Calculated properties

Calculations on LiMg2Zr (space group P4/mmm) with DFT (r2SCAN) (remark: the magnetic order is undecided) yield a largest atomic moment of 0.59 μB, a magnetisation of 0.12 T, a size of the spin polarisation at Fermi level of 3 % and a lead of parallel spins over the best other order of 2.5 meV per magnetic atom.

With r2SCAN+U, we obtain for natrochalcite-type NaCo2Mo2O10H3 a largest atomic moment of 2.62 μB, a magnetisation of 0.00 T and a lead of parallel spins over the best other order of -3 meV per magnetic atom.

Calculations on Li4Ni3F12 (space group P-1) with r2SCAN+U yield a largest atomic moment of 1.71 μB, a magnetisation of 0.00 T and a lead of parallel spins over the best other order of -6 meV per magnetic atom.

Calculations on europium(III) oxychloride (EuOCl) (space group R-3m) with r2SCAN+rVV10 (remark: the magnetic order is undecided) yield a largest atomic moment of 5.97 μB, a magnetisation of 1.16 T and a lead of parallel spins over the best other order of 0.0 meV per magnetic atom.

Calculations on AuMoF8 (space group I-4m2) with r2SCAN+U yield a largest atomic moment of 0.54 μB, a magnetisation of 0.00 T and a lead of parallel spins over the best other order of -29 meV per magnetic atom.

Calculations on PbCl2-type europium dichloride with r2SCAN+rVV10 yield a largest atomic moment of 6.87 μB, a magnetisation of 1.11 T and a lead of parallel spins over the best other order of 2 meV per magnetic atom.

With DFT (PBE), we obtain for Ce3Co11B4 (space group P6/mmm) a largest atomic moment of 1.44 μB, a magnetisation of 0.23 T and a size of the spin polarisation at Fermi level of 58 %. Experimentally, it has a saturation moment per atom of 0.271 μB (20 K, neutron diffraction).

With r2SCAN+U, we obtain for ZnMnO3 (space group R3c) a largest atomic moment of 2.68 μB, a magnetisation of 0.73 T and a lead of parallel spins over the best other order of 6 meV per magnetic atom.

Calculations on FeCr2O8 (space group C2/m) with r2SCAN+U yield a largest atomic moment of 3.44 μB, a magnetisation of 0.00 T and a lead of parallel spins over the best other order of -10 meV per magnetic atom.

Calculations on Cr2NiB2 (space group Immm) with DFT (r2SCAN) yield a largest atomic moment of 1.89 μB, a magnetisation of 0.00 T and a lead of parallel spins over the best other order of -146 meV per magnetic atom.

Calculations on lithium cobalt phosphate (LiCoPO4) (space group Imma) with r2SCAN+U yield a largest atomic moment of 2.62 μB, a magnetisation of 0.00 T and a lead of parallel spins over the best other order of -7 meV per magnetic atom. In experiments on LiCoPO4 (olivine, Pnma), the ordered moment is 3.35 μB (for Co). In experiments on LiCoPO4 (olivine, orthorhombic, Pnma), the saturation moment per atom is 0.5143 μB (along b, pulsed-field magnetization).

Calculations on Y6FeTe2 (space group P-62m) with DFT (PBEsol) yield a largest atomic moment of 1.07 μB, a magnetisation of 0.02 T, a size of the spin polarisation at Fermi level of 9 % and a lead of parallel spins over the best other order of 7 meV per magnetic atom.

Calculations on MnCl2 (space group C2/m) with DFT (PBE) yield a largest atomic moment of 4.32 μB, a magnetisation of 0.00 T and a lead of parallel spins over the best other order of -55 meV per magnetic atom.

With DFT (r2SCAN), we obtain for Ba2NiCoO6 (space group R-3m) a largest atomic moment of 1.59 μB, a magnetisation of 0.28 T and a lead of parallel spins over the best other order of 11 meV per magnetic atom.

With DFT (r2SCAN), we obtain for Y5RuGa (space group C2) a largest atomic moment of 0.06 μB, a magnetisation of 0.02 T, a size of the spin polarisation at Fermi level of 3 % and a lead of parallel spins over the best other order of 5 meV per magnetic atom.

Calculations on Gd2CuMnO6 (space group P21/c) with DFT (r2SCAN) yield a largest atomic moment of 6.86 μB and a magnetisation of 0.00 T.

Calculations on KMnCrCl6 (space group Pc) with DFT (PBE) yield a largest atomic moment of 4.23 μB, a magnetisation of 0.42 T and a lead of parallel spins over the best other order of 14 meV per magnetic atom.

With r2SCAN+U+rVV10, we obtain for LiTl3MnCl6 (space group R-3m) a largest atomic moment of 4.48 μB, a magnetisation of 0.00 T and a lead of parallel spins over the best other order of -1 meV per magnetic atom.

Calculations on MnFeF6 (space group C2/m) with r2SCAN+U yield a largest atomic moment of 4.08 μB, a magnetisation of 0.33 T and a lead of parallel spins over the best other order of -37.9 meV per magnetic atom.

With r2SCAN+rVV10, we obtain for FeCrO2(OH)2 (space group Pm) a largest atomic moment of 3.81 μB, a magnetisation of 0.36 T and a lead of parallel spins over the best other order of -139 meV per magnetic atom.

With DFT (r2SCAN), we obtain for EuHfIr2Pt4 (space group I4/mmm) a largest atomic moment of 6.28 μB, a magnetisation of 0.00 T, a size of the spin polarisation at Fermi level of 0.0 % and a lead of parallel spins over the best other order of 0.0 meV per magnetic atom.

Calculations on YScSbF (space group I4/mmm) with r2SCAN+rVV10 (remark: the magnetic order is undecided) yield a largest atomic moment of 0.45 μB, a magnetisation of 0.08 T, a size of the spin polarisation at Fermi level of 55 % and a lead of parallel spins over the best other order of -0.2 meV per magnetic atom.

Calculations on Na3Mn2AuO6 (space group C2/m) with r2SCAN+U+rVV10 yield a largest atomic moment of 3.29 μB, a magnetisation of 0.00 T and a lead of parallel spins over the best other order of -46 meV per magnetic atom.

Calculations on VBeGe (space group P63/mmc) with DFT (r2SCAN) yield a largest atomic moment of 1.71 μB, a magnetisation of 0.00 T, a size of the spin polarisation at Fermi level of 0.0 % and a lead of parallel spins over the best other order of -196 meV per magnetic atom.

With r2SCAN+rVV10, we obtain for AlCrTe2 (space group I-42d) a largest atomic moment of 3.98 μB, a magnetisation of 0.00 T and a lead of parallel spins over the best other order of -81 meV per magnetic atom.

Calculations on potassium iron trifluoride (KFeF3) (space group I4/mcm) with DFT (r2SCAN) yield a largest atomic moment of 3.36 μB, a magnetisation of 0.00 T and a lead of parallel spins over the best other order of -55 meV per magnetic atom. Experiment gives KFeF3 (perovskite, Pm-3m) an ordered moment of 4.4 μB (for Fe, neutron diffraction).

With DFT (r2SCAN), we obtain for Ti3Tl (space group Pm-3m) a largest atomic moment of 1.31 μB, a magnetisation of 0.75 T, a size of the spin polarisation at Fermi level of 51 % and a lead of parallel spins over the best other order of 52 meV per magnetic atom.

With r2SCAN+rVV10, we obtain for VSCl (space group P-3m1) (remark: the magnetic order is undecided) a largest atomic moment of 1.73 μB, a magnetisation of 0.39 T and a lead of parallel spins over the best other order of 0.0 meV per magnetic atom.

With DFT (r2SCAN), we obtain for chromium mononitride (CrN) (space group R-3m) a largest atomic moment of 2.29 μB, a magnetisation of 0.00 T and a lead of parallel spins over the best other order of -301 meV per magnetic atom. Measurements on CrN (phase not stated) find an ordered moment of 2.4 μB (for Cr, 77 K).

With r2SCAN+U, we obtain for NiVF8 (space group P2/c) a largest atomic moment of 0.95 μB, a magnetisation of 0.00 T and a lead of parallel spins over the best other order of -7 meV per magnetic atom.

With r2SCAN+U+rVV10, we obtain for chromium antimonate (CrSbO4) (space group I41md) a largest atomic moment of 2.40 μB, a magnetisation of 0.00 T and a lead of parallel spins over the best other order of -9 meV per magnetic atom.

Calculations on VCrAs2 (space group P4/mmm) with DFT (r2SCAN) yield a largest atomic moment of 3.13 μB, a magnetisation of 0.85 T, a size of the spin polarisation at Fermi level of 72 % and a lead of parallel spins over the best other order of 81 meV per magnetic atom.